Calculated properties

Within r2SCAN (Freysoldt), the Sn dopant in Al30Ga16B2N48 is found to have a (+/−) depth of -0.141 eV, a correlation energy U of 0.385 eV and an optical ionisation energy of 1.30 eV.

Measurements on VO (Fm-3m) find a density of 5.758 g/cm³. VO (space group #160) was studied in r2SCAN+U, where its density equals 5.50 g/cm³ and its energy above competing phases equals 47 meV/atom.

Within DFT-PBEsol, Ir2ZnAl (space group #123) (element: Zn) is found to have a field gradient Vzz at Zn of 0.48 10²¹ V/m², an asymmetry η of the gradient at Zn of 0.00, a quadrupole coupling of ⁶⁷Zn of 1.41 MHz and a frequency of ⁶⁷Zn's highest NQR line of 0.42 MHz.

W2O5Cl2 (space group #12) was studied in DFT-HSE06, where its calculated least direct gap equals 2.63 eV.

Within DFT-r2SCAN, Pb6Cu2Sn2Se9 (space group C2/m) is found to have a density of 7.43 g/cm³ and a cohesive energy of 3.35 eV/atom.

Within r2SCAN+U, Li2Ni3GeO6 (space group P2/m) is found to have a magnetic moment of 0.0 μB per atom.

In experiments on CsSnCl3 (phase not stated), the band gap is 2.8 eV. CsSnCl3 (space group #33) was studied in DFT-r2SCAN, where its calculated band gap equals 3.3 eV.

Experiment gives RbOH (P21/m) a density of 3.203 g/cm³ (284 K). RbOH (space group #14) was studied in DFT-PBE, where its density equals 3.39 g/cm³, its energy above competing phases equals -171 meV/atom and its cohesive energy equals 3.34 eV/atom.

Within DFT (LDA), NaLi2Sb (space group #225) is found to have a hole mass (harmonic mean over directions) of 0.238 m_e.

Within r2SCAN+rVV10, ordered Hf0.5Zr0.5I2 (space group #11) is found to have a density of 6.77 g/cm³, an energy above competing phases of 21 meV/atom and a cohesive energy of 4.03 eV/atom.

Within DFT-r2SCAN, CuMg3O4 (space group #12) is found to have a density of 4.41 g/cm³, an energy above competing phases of 51 meV/atom and a cohesive energy of 4.92 eV/atom.

Within r2SCAN+rVV10 fit to orders, Monte Carlo, Mn(CN)2 (space group #215) (transition: Curie) is found to have a Curie temperature by the fit to orders of 268 K.

In the lab, TaC (fcc, Fm-3m) at ambient pressure shows a resistivity of 30 μΩ cm (293 K). B1 TaC (at a pressure of 4 GPa) was studied in DFT-PBEsol, where its phonon-limited resistivity at 300 K equals 14 μΩ cm.

CaFeO(AsO4) (space group #15) was studied in r2SCAN+rVV10, where its density equals 4.36 g/cm³ and its cohesive energy equals 5.18 eV/atom.

Within r2SCAN+rVV10, NaTi2CO2 (space group #164) is found to have a magnetic moment of 0.0 μB per atom.

Within DFT-r2SCAN, Pd3Zn4 (space group #148) is found to have a magnetic moment of 0.0 μB per atom.

RbAgBi3 (space group #107) was studied in r2SCAN with spin-orbit coupling, where its mean spin splitting at the Fermi level in r2SCAN equals 267 meV.

K4Mg4Sb3P (space group I4mm) was studied in PET-OMAD-S (machine-learned potential), where its volume equals 30 Å³ per atom.

Within a switching path (energies and Berry phases in r2SCAN+D4), VO2(OH) (space group #9) is found to have an ideal switching field of 24.4 MV/cm.

When VRu (Pm-3m) is measured, the volume is 13.37 Å³/atom (diffraction). Within DFT-PBEsol, B2 VRu (space group #221) is found to have a volume of 13 Å³ per atom.

Within r2SCAN+U, Ba3MoTc2O9 (space group #12) is found to have a volume of 13 Å³ per atom.

Within DFT-HSE06, Ca4Cu3In2P5 (space group #187) is found to have a calculated band gap of 0.1 eV.

Measurements on bulk ZnP2 (P43212) find a smallest direct gap of 2.46 eV (at an unstated temperature). The (001) facet of α-ZnP2 (film thickness 13.8 Å) was studied in DFT-PBEsol, where its calculated smallest direct gap equals 1.743 eV.

Within DFT-PBE, K4Th3O8 (space group #166) is found to have a magnetic moment of 0.0 μB per atom.